crystal & symmetry & case & theory & result & experiment \\
\hline
tetragonal Ru$_{2}$NbSn & No. 139 & - & DFT-r2SCAN & hull distance 21 meV atom⁻¹; cohesive energy 5.89 eV/atom; Fermi-level density of states 0.42 per eV per atom; band value of the electronic specific heat coefficient 3.96 mJ/(mol K²); density 10.71 g/cm^3; DFT+SOC formation energy -0.312 eV/atom & - \\
rhombohedral Zr$_{4}$NbC$_{3}$N$_{2}$ & No. 166 & - & PBEsol+DMFT & electronic specific-heat coefficient γ 5.78 mJ/(mol K²) & - \\
ω-Hf & - & - & DFT-r2SCAN & constant-volume heat capacity at 50 K 12.3 J/(mol K); constant-volume heat capacity at 100 K 20.4 J/(mol K); constant-volume heat capacity at 200 K 23.7 J/(mol K); constant-volume heat capacity at 298 K 24.4 J/(mol K); constant-volume heat capacity at 600 K 24.8 J/(mol K); constant-volume heat capacity at 1000 K 24.9 J/(mol K) & Hf (hcp, P63/mmc): heat capacity = 25.73 J/(mol K) (293 K) \\
Bi4Se3 & R-3m & - & DFT-PBEsol & frequency of the lowest Γ-point optical mode (negative values denote imaginary frequencies) 27.66 cm⁻¹; α$_{V}$/3 (300 K) 13.85 ppm/K; Gruneisen gamma at 300 K 1.254; constant-pressure heat capacity at 300 K 174.16 J/(mol K); S_298.15 343.42 J/(mol K) & standard entropy = 391 J/(mol K) (powder, 298 K, EMF of concentration cells) \\
tetragonal NbPt$_{2}$Co & No. 123 & - & PBEsol+DMFT & electronic specific-heat coefficient γ 3.220 mJ/(mol K²) & - \\
tetragonal ScRhIn$_{5}$ & No. 123 & - & PBEsol+DMFT & electronic specific-heat coefficient γ 5.614 mJ/(mol K²) & - \\
tetragonal Pt$_{6}$SnBi & No. 123 & - & DFT-r2SCAN & hull distance 99 meV atom⁻¹; cohesive energy 5.12 eV/atom; Fermi-level density of states 0.43 per eV per atom; band value of the electronic specific heat coefficient 8.08 mJ/(mol K²); density 18.28 g/cm^3; DFT+SOC formation energy -0.091 eV/atom & - \\
cubic LiCeNi$_{4}$ & No. 216 & - & DFT-r2SCAN & hull distance 0.0 meV atom⁻¹; cohesive energy 4.30 eV/atom; Fermi-level density of states 1.26 per eV per atom; band value of the electronic specific heat coefficient 17.82 mJ/(mol K²); density 7.81 g/cm^3 & - \\
orthorhombic Sc$_{2}$NiPt$_{2}$ & No. 71 & - & DFT-r2SCAN & hull distance 105 meV atom⁻¹; cohesive energy 5.77 eV/atom; Fermi-level density of states 0.91 per eV per atom; band value of the electronic specific heat coefficient 10.75 mJ/(mol K²); density 10.33 g/cm^3; DFT+SOC formation energy -0.953 eV/atom & - \\
tetragonal Cu$_{2}$AuZn & No. 119 & - & DFT-r2SCAN & hull distance 0.0 meV atom⁻¹; cohesive energy 3.30 eV/atom; Fermi-level density of states 0.28 per eV per atom; band value of the electronic specific heat coefficient 2.60 mJ/(mol K²); density 11.95 g/cm^3; DFT+SOC formation energy -0.137 eV/atom & - \\
LiHoSe2 & R-3m & - & DFT-r2SCAN & constant-volume heat capacity at 50 K 34.8 J/(mol K); constant-volume heat capacity at 100 K 71.2 J/(mol K); constant-volume heat capacity at 200 K 91.2 J/(mol K); constant-volume heat capacity at 298 K 95.6 J/(mol K); constant-volume heat capacity at 600 K 98.8 J/(mol K); constant-volume heat capacity at 1000 K 99.2 J/(mol K) & - \\
trigonal Zr$_{3}$NbMg$_{2}$C$_{2}$ & No. 156 & ordered, space group P3m1, 17% unlike pairs & PBEsol+DMFT & electronic specific-heat coefficient γ 21.904 mJ/(mol K²) & - \\
tetragonal CrNi$_{5}$ & No. 123 & (110) surface plane, film thickness 3.5 Å & PBEsol+DMFT & electronic specific-heat coefficient γ 120.72 mJ/(mol K²) & - \\
Sr2BiTiO6 & R-3 & - & DFT-r2SCAN & hull distance 91 meV atom⁻¹; cohesive energy 5.39 eV/atom; Fermi-level density of states 0.23 per eV per atom; band value of the electronic specific heat coefficient 5.4 mJ/(mol K²); density 6.40 g/cm^3; DFT+SOC formation energy -2.584 eV/atom & - \\
La3Ag2Zn2Si4 & Immm & - & DFT-r2SCAN & hull distance 19 meV atom⁻¹; cohesive energy 4.17 eV/atom; Fermi-level density of states 0.48 per eV per atom; band value of the electronic specific heat coefficient 12.4 mJ/(mol K²); density 6.23 g/cm^3 & - \\
orthorhombic BaAuGa$_{2}$Sn & No. 44 & - & DFT-r2SCAN & hull distance 11 meV atom⁻¹; cohesive energy 3.46 eV/atom; Fermi-level density of states 0.35 per eV per atom; band value of the electronic specific heat coefficient 4.10 mJ/(mol K²); density 8.03 g/cm^3; DFT+SOC formation energy -0.590 eV/atom & - \\
tetragonal MgSnP$_{2}$ & No. 122 & - & DFT-r2SCAN & α$_{V}$/3 (300 K) 4.021 ppm/K; Gruneisen gamma at 300 K 0.520; constant-pressure heat capacity at 300 K 88.52 J/(mol K); S_298.15 111.28 J/(mol K) & - \\
monoclinic BOS & No. 6 & - & r²SCAN+rVV10 & hull distance 130 meV atom⁻¹; cohesive energy 5.53 eV/atom; Fermi-level density of states 0.12 per eV per atom; band value of the electronic specific heat coefficient 0.84 mJ/(mol K²); density 2.34 g/cm^3 & - \\
monoclinic MgCu$_{3}$Zn$_{9}$ & No. 12 & - & DFT-r2SCAN & hull distance 28 meV atom⁻¹; cohesive energy 2.14 eV/atom; Fermi-level density of states 0.26 per eV per atom; band value of the electronic specific heat coefficient 7.8 mJ/(mol K²); density 7.28 g/cm^3 & - \\
monoclinic Cu$_{2}$SnTe$_{3}$ & No. 9 & - & r²SCAN+rVV10 & hull distance 19 meV atom⁻¹; cohesive energy 3.36 eV/atom; Fermi-level density of states 0.05 per eV per atom; band value of the electronic specific heat coefficient 0.78 mJ/(mol K²); density 6.16 g/cm^3; DFT+SOC formation energy -0.144 eV/atom & Cu2SnTe3 (cubic, F-43m): density = 6.29 g/cm³ (X-ray density, X-ray diffraction); Cu2SnTe3 (phase not stated): formation enthalpy = -118.7 kJ/mol, or -0.205 eV/atom (298 K, EMF) \\
orthorhombic Al$_{2}$B$_{3}$P$_{5}$ & No. 44 & - & DFT-PBEsol & frequency of the lowest Γ-point optical mode (negative values denote imaginary frequencies) 100.0 cm⁻¹; α$_{V}$/3 (300 K) 2.329 ppm/K; Gruneisen gamma at 300 K 0.415; constant-pressure heat capacity at 300 K 176.6 J/(mol K); S_298.15 153.7 J/(mol K) & - \\
trigonal Si$_{2}$Te$_{3}$ & No. 162 & - & r²SCAN+rVV10 & constant-volume heat capacity at 50 K 50.5 J/(mol K); constant-volume heat capacity at 100 K 83.5 J/(mol K); constant-volume heat capacity at 200 K 108.0 J/(mol K); constant-volume heat capacity at 298 K 116.0 J/(mol K); constant-volume heat capacity at 600 K 122.5 J/(mol K); constant-volume heat capacity at 1000 K 124.0 J/(mol K) & - \\
rhombohedral CoNi$_{3}$ & No. 166 & - & PBEsol+DMFT & electronic specific-heat coefficient γ 65.52 mJ/(mol K²) & - \\
monoclinic Ti$_{2}$Pd$_{3}$ & No. 12 & - & DFT-r2SCAN & hull distance 34 meV atom⁻¹; cohesive energy 4.92 eV/atom; Fermi-level density of states 0.75 per eV per atom; band value of the electronic specific heat coefficient 8.85 mJ/(mol K²); density 9.01 g/cm^3 & - \\